First-principles data

Task: estimate the r2SCAN meta-GGA result for BaVN3 in Cmcm (remark: has imaginary modes; without LO-TO splitting).
Answer: highest optical phonon frequency at Γ 1146 1/cm

Q: What does r2SCAN+rVV10 give for SbSeS5 in P1 (remark: without LO-TO splitting)?
A: The highest optical phonon frequency at Γ is 492 1/cm.

Q: What does SevenNet-0 (machine-learned potential) give for TiFeIr6 in P-6m2 (remark: not the ground state; without LO-TO splitting)?
A: The highest optical phonon frequency at Γ is 240 1/cm.

Task: estimate the r2SCAN meta-GGA result for Sr6CaHf(BO3)6 in R-3 (remark: without LO-TO splitting).
Answer: highest optical phonon frequency at Γ 1350 1/cm

Task: estimate the r2SCAN meta-GGA result for Li2Al in Cmcm (remark: without LO-TO splitting).
Answer: highest optical phonon frequency at Γ 403 1/cm

Task: estimate the EAM (force field) result for TaPt in Cmcm (remark: without LO-TO splitting).
Answer: highest optical phonon frequency at Γ 142 1/cm

Q: What does r2SCAN+D3(BJ) give for BeAg2TiO4 in I-42m (remark: without LO-TO splitting)?
A: The highest optical phonon frequency at Γ is 740 1/cm.

Task: estimate the DFT (PBEsol) result for Al2SnSe in I-42d (+1% biaxial strain in the (110) plane) (remark: without LO-TO splitting).
Answer: highest optical phonon frequency at Γ 333 1/cm

Q: What does r2SCAN+rVV10 give for Ba(PF6)2 in P-4m2 (remark: without LO-TO splitting)?
A: The highest optical phonon frequency at Γ is 886 1/cm.

Q: What does rigid-ion Morse (force field) give for ordered Mg0.4Zn0.6O in I-4m2 (remark: without LO-TO splitting)?
A: The highest optical phonon frequency at Γ is 682 1/cm.

Task: estimate the rVV10 result for Ti2S2SeTe in P3m1 (cell parameters taken from Zr2S2SeTe) (remark: without LO-TO splitting).
Answer: highest optical phonon frequency at Γ 274 1/cm

Task: estimate the r2SCAN meta-GGA result for Zr2Fe in I4/mcm (remark: without LO-TO splitting).
Answer: highest optical phonon frequency at Γ 203 1/cm

Task: estimate the DFT (PBEsol) result for Rb2BaMgSb2 in P-4m2 (remark: without LO-TO splitting).
Answer: highest optical phonon frequency at Γ 167 1/cm

Task: estimate the MACE-MPA-0 (machine-learned potential) result for Mn4FeRu3Ni4Sn4 in P-43m (remark: without LO-TO splitting).
Answer: highest optical phonon frequency at Γ 228 1/cm

Task: estimate the r2SCAN meta-GGA result for MgSn(PO4)2 in C2/m (remark: without LO-TO splitting).
Answer: highest optical phonon frequency at Γ 1244 1/cm

Task: estimate the PET-OMat-S (machine-learned potential) result for LaFe2In2B in P4/mmm (remark: without LO-TO splitting).
Answer: highest optical phonon frequency at Γ 459 1/cm

Q: What does HSEsol give for BaCa4Cd in P4/mmm ((001) biaxial strain, ε = +3%) (remark: without LO-TO splitting)?
A: The highest optical phonon frequency at Γ is 174 1/cm.

Q: What does PET-OMat-S (machine-learned potential) give for TiTa2Nb5 in I4/mmm (remark: without LO-TO splitting)?
A: The highest optical phonon frequency at Γ is 206 1/cm.

Task: estimate the SevenNet-l3i5 (machine-learned potential) result for Mn2CdGa in P4/mmm (remark: without LO-TO splitting).
Answer: highest optical phonon frequency at Γ 210 1/cm

Task: estimate the DFT (PBEsol) result for stannite Cu2ZnSnS4 (uniaxial strain ε = +1.5% along [100]) (remark: without LO-TO splitting).
Answer: highest optical phonon frequency at Γ 341 1/cm
Measurements on unstrained Cu2ZnSnS4 (I-4) find a highest zone-centre phonon of 352 cm⁻¹ (single crystal, polarised Raman scattering).

Task: estimate the CHGNet 0.3.0 (machine-learned potential) result for Zr3MnO in Pm-3m (remark: without LO-TO splitting).
Answer: highest optical phonon frequency at Γ 486 1/cm

Q: What does r2SCAN meta-GGA give for cubic Cu3B7O13Cl boracite (remark: has imaginary modes; without LO-TO splitting)?
A: The highest optical phonon frequency at Γ is 1260 1/cm.

Task: estimate the vdW-DF2 result for BaAu2Si2 in I4/mmm (remark: without LO-TO splitting).
Answer: highest optical phonon frequency at Γ 285 1/cm

Task: estimate the r2SCAN meta-GGA result for BaSiN2 in Cmce (remark: without LO-TO splitting).
Answer: highest optical phonon frequency at Γ 1077 1/cm